Calculated properties

DD-RSH-CAM gives BaSeO4 (space group Pnma) a theoretical DD-RSH-CAM band gap of 8.75 eV.

DD-RSH-CAM gives GaAl3N4 (space group Pm) a theoretical DD-RSH-CAM band gap of 5.72 eV. Experiment gives Al0.75Ga0.25N (alloy, wurtzite, P63mc) a band gap of 5.25 eV (film, 300 K, deep-UV photoluminescence).